Simulation summary

## KAg3Br6 [Cmmm]
r²SCAN+rVV10 results
formation energy: -0.7 eV per atom

## Sc2TeS [R3m]
HSE06 results
remark: doubtful: the average over energy may be far from the value at the Fermi level itself, and can even change the other way
density of states within about 0.2 eV of the Fermi level: 0.163 states/eV per atom

## Rb3NdDy2S6 [C2/m]
r²SCAN+rVV10 results
volume: 28 Å³ per atom

## CaGa2GeO6 [C2/c]
r²SCAN results
distance to the next valence band: 0.00 eV

## Ga3AsSe3 [Cm]
r²SCAN+rVV10 results
theoretical band gap: 0.8 eV
experimental value: Ga2.25As0.75Se2.25 (alloy, sphalerite, F-43m): band gap 1.7 eV (conductivity and Hall vs temperature)

## Ba3ZnPtO6 [R-3c], vacancy on the oxygen sublattice, in the growth that favours it most
r²SCAN with HSE06 band edges results
remark: further charges may be stable
formation energy with Fermi level at valence band top (charge +2): -0.38 eV
formation energy with Fermi level at valence band top (charge +1): 0.15 eV
formation energy with Fermi level at valence band top (charge 0): 1.51 eV

## ScAl3N4 [Amm2]
r²SCAN results
lattice thermal conductivity in its best direction at 300 K by the Boltzmann equation in r2SCAN: 117.43 W/(m K)

## C10H7As3 [P-1]
optB88-vdW results
remark: doubtful: it includes the strain energy of another functional's geometry
formation energy: 0.3 eV per atom

## RhSnSbO6 [P42nm], electrons
HSE06 + SOC results
highest power factor over relaxation time (with a coefficient of at least 100 microvolt per K, 300 K): 2.4 ×10¹⁰ W/(m K² s)
highest power factor over relaxation time (with a coefficient of at least 100 microvolt per K, 600 K): 15 ×10¹⁰ W/(m K² s)

## LaNiAl4 [Pmma]
r²SCAN results
plasma frequency: 3.15 eV
rms Fermi velocity: 3.36 ×10⁵ m/s
resistivity times mean free path: 18.3 ×10⁻¹⁶ Ω m²
lowest plasma frequency: 2.84 eV
highest plasma frequency: 3.39 eV
resistivity times mean free path along best axis: 16.7 ×10⁻¹⁶ Ω m²

## Ag2USe3 [P21/m]
r²SCAN+rVV10 results
mean Bader charge (Ag): 0.34 e
mean Bader charge (U): 1.94 e
mean Bader charge (Se): -0.87 e

## CaAl2Ge2O8 [P-3]
r²SCAN results
electrons per atom (filled shells, Al 3p): 0.7
band centre from the valence band top (filled shells, Al 3p): -3.17 eV
electrons per atom (filled shells, Ge 4s): 0.5
band centre from the valence band top (filled shells, Ge 4s): -7.07 eV
electrons per atom (filled shells, Ge 4p): 1.0
band centre from the valence band top (filled shells, Ge 4p): -3.96 eV

## AgCd2InS4 [I-42m], manganese-for-indium substitution
r²SCAN+rVV10 with HSE06 band edges results
transition level above valence band (+1/0): 0.34 eV
transition level below conduction band (+1/0): 1.42 eV
transition level above valence band (0/-1): 0.83 eV
transition level below conduction band (0/-1): 0.93 eV

## Sr2AuUS5 [Cmc21]
r²SCAN results
band centre from the Fermi level (filled shells, S 3p): -2.72 eV

## CaS(100) covered by RuS2(100)
r²SCAN+rVV10 results
work of separation: 1.08 J/m²
shortest distance across: 2.69 Å
interface dipole: 1.44 eV

## Sr4Ca3MnO8 [R-3m]
r²SCAN+U results
mean electron effective mass: 0.66 electron masses

## Cu2.667Ag0.333PSe4 [Pmn21], random alloy
r²SCAN results
mean nearest neighbour distances (Cu–Se): 2.41 Å
mean nearest neighbour distances (Ag–Se): 2.60 Å

## SnS [Cmcm], (021)-oriented surface, top layer Sn, then S, from the bulk band edges
r²SCAN+rVV10 results
surface electron affinity: 4.0 eV
experimental value: SnS (Pnma): surface electron affinity 3.65 eV (single crystal, 300 K, XPS and IPES)

## a-Se0.64Ge0.3In0.06
r²SCAN results
remark: a learned potential made the glass
static dielectric constant: 10.118

## C18H30Ag6N4O18S2 [P-1]
r²SCAN+rVV10 results
field gradient Vzz (S): -0.57 ×10²¹ V/m²
field gradient's asymmetry (S): 0.83
quadrupole coupling size (S): 0.963 MHz
highest NQR line (S): 0.534 MHz

## AgCuZnGeTe4 [I-4], Pb substituting for Ag, 1 in 4
WC results
remark: doubtful: it includes the strain energy of another functional's geometry
substitution energy: 0.4 eV

## TaMnRuIr [F-43m]
r²SCAN results
absorption of a small sphere in water (400 to 700 nm): 6.8 μm²/μm³
absorption of a small sphere in water (700 to 1350 nm): 4.0 μm²/μm³

## Au5Al [P4/mmm], -0.8% biaxial strain in the (001) plane
HSE06 results
remark: doubtful: it relaxed to a cell whose proportions differ from the given one's by over 8%
volume: 17 Å³ per atom

## monoclinic ZrO2(110) on a CaGe2O5(10-1) substrate
r²SCAN+rVV10 with HSE06 band edges results
valence offset (film less substrate): -0.557 eV
conduction offset (film less substrate): -0.0249 eV

## CaAu2Zn5 [Immm]
r²SCAN results
plasma frequency: 5.92 eV
rms Fermi velocity: 8.03 ×10⁵ m/s
resistivity times mean free path: 11.9 ×10⁻¹⁶ Ω m²
lowest plasma frequency: 5.28 eV
highest plasma frequency: 6.29 eV
resistivity times mean free path along best axis: 10.4 ×10⁻¹⁶ Ω m²

## Pt2Pd3 [I4/mmm], +1.5% biaxial strain in the (110) plane, other dimensions held
LAK results
density of states within about 0.2 eV of the Fermi level: 1.876 states/eV per atom

## BaSm2O4 [Pnma], at 300 K
r²SCAN results
frequency below which heat is carried (50%): 54 cm-1
frequency below which heat is carried (90%): 130 cm-1

## CoNiCuAl2 [P3m1]
HSE06 results
theoretical band gap: 0.0 eV

## CuHg2GaS4 [I-4], vacancy on the mercury sublattice, site 2c at 0 0.5 0.25
r²SCAN with HSE06 band edges results
transition level above valence band (0/-1): 0.13 eV
transition level below conduction band (0/-1): 0.85 eV
transition level above valence band (-1/-2): 0.19 eV
transition level below conduction band (-1/-2): 0.79 eV

## CdS [R3m], n-type carriers
HSE06 + SOC results
highest power factor over relaxation time (300 K): 1.7 ×10¹⁰ W/(m K² s)
highest power factor over relaxation time (600 K): 4.6 ×10¹⁰ W/(m K² s)
highest power factor over relaxation time (900 K): 8.3 ×10¹⁰ W/(m K² s)

## RuP4 [C2221]
HSE06 results
volume: 15 Å³ per atom
experimental value: RuP4 (P-1): volume 15.44 Å³/atom (diffraction)

## C21H16O [P-1]
r²SCAN+rVV10 results
distance to the next valence band: 0.01 eV